Simulation summary

MnFe4Si3 (Amm2) by r2SCAN (remark: the magnetic order is undecided) -> maximum on-site magnetic moment 3.17 μB, spontaneous magnetization 1.32 T, magnitude of the spin polarization at the Fermi level 54 %, min(E_non-FM) − E_FM 1 meV per magnetic atom [measured: MnFe4Si3 (alloy, P63/mcm): saturation moment per atom = 0.9523 μB (20 K, vibrating-sample magnetometry)]
monoclinic ZrO2 (P21/c), Ca on Zr's site next to interstitial H by HSE06 (remark: shallow levels aren't counted) -> lowest stable charge state -3 e
P63/mmc Tl(10-10) on P63/mmc Mg3BN3(10-10) by r2SCAN+rVV10 (remark: this method failed a lab check: work of separation) -> work of separation W_sep 0.790 J m-2
Hf2SiN4 (P-3m1) by SevenNet-0 (machine-learned potential) (remark: doubtful: the cell is unstable against strain in DFT) -> G_VRH 31.16 GPa, polycrystalline Young's modulus (Hill) 88.00 GPa, c11 221.3 GPa, c12 119.5 GPa, c13 130.5 GPa, c33 324.0 GPa
SnC2NH8I3 (Pm) by optB86b-vdW -> E_form -0.31 eV per atom
MoGe (Pnma) by r2SCAN -> ρ_calc 8.69 g/cm³, ΔE vs. competing phases 123 meV/atom, cohesive energy (E_coh) 4.78 eV per atom, electronic density of states at the Fermi level N(E_F) 0.23 per eV per atom
TbNdBr5 (P2_1/m) by HSE06 (remark: 4f levels left out) -> calculated direct band gap 1.09 eV
Ga2MnV3C2 (P-3m1), P-3m1-type order, 0% pairs of dissimilar atoms by PET-OMat-S (machine-learned potential) -> E_form -0.46 eV per atom
Cu2SrSe2 (P-3m1) by r2SCAN -> min. optical phonon freq. at Γ (imag. as negative) 44.56 cm-1
Sn3MgLa5 (P6_3/mcm), Sn-119 Mossbauer data by r2SCAN -> isomer shift at Sn nuclei (CaSnO3 or SnO2 standard) 1.90 mm/s, tin quadrupole splitting Δ 0.55 mm/s, electric field gradient (EFG) V_zz at tin nuclei -6.49 ×10²¹ V/m², η of the EFG at Sn 0.42
MnBaTeO6 (P312) by HSE06 -> calculated direct band gap 4.21 eV, calculated electronic band gap E_g with SOC included 4.20 eV
K2SbF5 (Cmcm) by r2SCAN -> convex hull distance ΔE_hull 0.0 meV/atom, cohesive energy (E_coh) 3.91 eV per atom, ρ_calc 3.62 g/cm³, DFT+SOC formation energy -2.822 eV per atom